Simulation summary

Calculations on ZnTi3O [#127] with DFT (PBEsol) yield a computed electronic band gap of 0.0 eV.

With r²SCAN+rVV10 shifted to the HSE06 gap, we obtain for C14H10N6 [#2] a direct absorption edge (α = 1 μm⁻¹) of 4.19 eV, a computed optical absorption onset relative to Eg of 0.07 eV, a direct absorption edge (α = 10 μm⁻¹) of 4.44 eV, a direct absorption coefficient at 589 nm of 0.00 per μm and an ideal PCE at 0.5 μm absorber thickness (direct transitions only) of 0.0 %.

With r2SCAN meta-GGA, we obtain for GaNi6Mo [#123] a worst-axis resistivity scaling figure of merit ρ0 × λ of 26.8 ×10⁻¹⁶ Ω m².

Measurements on Mn2Hf (P63/mmc) find a = 4.995, c = 8.213 Å (diffraction). With r²SCAN+D3, we obtain for C14 Mn2Hf a lattice parameter a of 5.122 Å and a c lattice constant of 8.210 Å.

With r²SCAN + spin-orbit coupling, we obtain for electrons in NaSr3BiO6 [R-3c] a thermoelectric power at 600 K and a carrier density of 1e+18 cm⁻³ of -494 μV K⁻¹, a thermoelectric power at 600 K and a carrier density of 1e+19 cm⁻³ of -299 μV K⁻¹ and a thermoelectric power at 600 K and a carrier density of 1e+20 cm⁻³ of -126 μV K⁻¹.

With r2SCAN meta-GGA, we obtain for AgSbSeS [P4/mmm] a centre of gravity of the occupied Se 4p states with respect to the Fermi energy of -3.14 eV, a n(S 3p) per atom summed over filled states of 4.6 and a centre of gravity of the occupied S 3p states with respect to the Fermi energy of -3.89 eV.

Calculations on Sn3TiCa4Si4O20 [#2] with r2SCAN meta-GGA yield an energy above the convex hull of 1 meV per atom, a cohesive energy of 5.97 eV per atom, a crystal density of 4.29 g/cm^3 and a spin-orbit-corrected formation energy per atom of -2.891 eV per atom.

Calculations on Rh4GaLiO8 [#216] with r²SCAN + spin-orbit coupling yield an energy separation of the spin-split valence bands of 0.00 meV and a spin-orbit-induced spin splitting in the conduction band of 0.00 meV.

Calculations on MoW11O36 [#47] with r2SCAN meta-GGA (remark: has imaginary modes; without LO-TO splitting) yield a highest Γ-point phonon frequency of 987 cm-1.

With MACE-MPA-0 (machine-learned potential), we obtain for Y5SiTe5 [C2/m] a VRH shear modulus G of 31.88 GPa, a Young's modulus E in the Hill approximation of 78.11 GPa, a maximum zone-centre vibrational frequency of the computational cell of 270.5 cm-1, a Poisson's ratio (Hill) of 0.225, a polycrystalline longitudinal sound velocity of 4.099 km/s and a S-wave velocity of the polycrystalline material of 2.441 km/s.

With r²SCAN+rVV10, we obtain for a MgAu(100) (Pm-3m)/TiS3(001) (P21/m) junction (remark: this method failed a lab check: work of separation) an interfacial work of separation of 1.51 J/m^2.

With r²SCAN+rVV10, we obtain for C12H10CdCl2N2O6 [#14] a volume of 11 Å3/atom.

Calculations on AlPdPtPr [#186] with DFT (PBEsol) yield a crystal density of 10.22 g/cm^3, an avg. NN distance rNN of 2.695 Å, a lattice parameter a of 4.340 Å, a c lattice constant of 9.354 Å and an avg. NN distance at the Al site (6 neighbors) of 2.605 Å.

Measurements on Ca5Si3 (I4/mcm) find a formation enthalpy of -442.4 kJ/mol (powder, 298 K, Knudsen effusion mass spectrometry and microbalance). With r2SCAN meta-GGA, we obtain for Ca5Si3 [#140] an E_f of -0.6 eV per atom.

Calculations on AgPbAsS3 [P21/c] with r2SCAN meta-GGA yield an Ag-site Vzz of -11.0 ×10²¹ V/m², a silver electric field gradient (EFG) asymmetry parameter of 0.59, a Pb-site Vzz of -9.08 ×10²¹ V/m², a lead electric field gradient (EFG) asymmetry parameter of 0.88, an As-site Vzz of -18.4 ×10²¹ V/m² and an arsenic electric field gradient (EFG) asymmetry parameter of 0.16.

Calculations on VTi2Ta3C6 [#2] with DFT (PBEsol) yield an electronic DOS in a window of about ±0.4 eV centered on the Fermi energy of 0.352 states/eV per atom.

Calculations on Hf2Te5 [#166] with r²SCAN+rVV10 yield a crystal density of 7.40 g/cm^3, an E_compound − E_competing phases of 213 meV per atom, a cohesive energy of 4.33 eV per atom and a density of states at the Fermi level of 0.45 per eV per atom.

Calculations on Al3PdIr2 [#123] with WC yield an electronic DOS in a window of about ±0.2 eV centered on the Fermi energy of 0.188 states/eV per atom.

With r2SCAN meta-GGA, we obtain for a (11-20) slab of yttrium hexacyanocobaltate(III) [#194] (terminated by 2 C over 2 N and YCoC2N2) a surface energy per unit area of 0.8 J/m^2.

With r2SCAN meta-GGA, we obtain for GaPtCaBa [#38] an unscreened intraband plasma energy of 3.57 eV, a minimum Drude plasma frequency over polarization directions of 2.29 eV, a ħω of the lowest plasmon of 7.15 eV, a plasmonic quality factor −ε1/ε2 at 633 nm of 0.15, a percentage of solar radiation absorbed by an opaque slab of 46 % and a luminous transmittance T_lum for a 10 nm thin film of 39 %.

Calculations on PtSe4 [P21/c] with r²SCAN + spin-orbit coupling (remark: The undoped crystal's own electrons and holes change the coefficient by 10 μV/K or more up to 10²¹ per cm³ at 300 K, up to 10²¹ at 600 K and up to 10²¹ at 900 K, and the second set's often at heavier doping and lower temperature too. Those values, of which some even have their sign reversed, hang on the overlap, and on giving electrons and holes the same relaxation time. r2SCAN can close a real gap. HSE06 gives these bands no gap) yield an electrical conductivity per relaxation time σ/τ of the undoped material at room temperature of 43 ×10¹⁸ per Ω m s, an electrical conductivity per relaxation time σ/τ of the undoped material at 600 K of 46 ×10¹⁸ per Ω m s and an electrical conductivity per relaxation time σ/τ of the undoped material at 900 K of 50 ×10¹⁸ per Ω m s.

With r2SCAN meta-GGA, we obtain for ScLa2Ge2 [#71] (remark: metallic, and in good metals electrons carry most of the heat) an electronic thermal conductivity from the Wiedemann–Franz law at room temperature of 14 W/m·K, a bulk/shear modulus ratio of 1.48, a longitudinal sound velocity vL of 4.61 km/s, a shear-wave speed cs of 2.75 km/s, an average sound speed v_avg of 3.04 km/s and a minimum lattice thermal conductivity of 0.63 W/m·K.

Calculations on Mg5NiCu4 [P4/mmm] with r2SCAN meta-GGA yield an imaginary part of the interband dielectric function at 3 eV of 6.1 and an imaginary part of the interband dielectric function at 5 eV of 3.4.

With r²SCAN + spin-orbit coupling, we obtain for p-type transport in ordered Hf0.75Zr0.25O2 [#1] a thermoelectric power at 900 K and a carrier density of 1e+18 cm⁻³ of 832 μV K⁻¹, a thermoelectric power at 900 K and a carrier density of 1e+19 cm⁻³ of 634 μV K⁻¹, a thermoelectric power at 900 K and a carrier density of 1e+20 cm⁻³ of 437 μV K⁻¹ and a thermoelectric power at 900 K and a carrier density of 1e+21 cm⁻³ of 247 μV K⁻¹.